Simulation summary

According to r²SCAN, AlLi8N (P3m1, no. 156) has a density of 0.85 g/cm³, an energy above competing phases of 23 meV/atom, a cohesive energy of 2.40 eV/atom and a states at Fermi level of 0.37 per eV per atom. At the time-dependent r2SCAN level, Tc5Si3 (I4/mcm) shows a main peak of electron energy loss by TDDFT of 24.6 eV. At the SCAN level, body-centered cubic vanadium metal shows a calculated band gap of 0.00 eV. In experiments on it, the band gap is 0 eV (a metal, no gap). At the r²SCAN level, CdLi4N2 (Immm, no. 71) shows a net moment of 0.00 μB per atom. At the r2SCAN+U level, Ba2CrO6Os (P-3m1, no. 164) shows a calculated least direct gap of 1.29 eV. At the PBEsol with the coupling to phonons level, AcBi2Pb (P4/mmm, no. 123) shows a Sommerfeld coefficient γ of 10.58 mJ/(mol K²). According to HSE, BeCs2O4Ti (Pnma, no. 62) has a calculated band gap of 5.72 eV. At the r²SCAN level, double perovskite Ba2O6TaYb shows a density of 8.12 g/cm³, an energy above competing phases of -95 meV/atom and a cohesive energy of 6.49 eV/atom.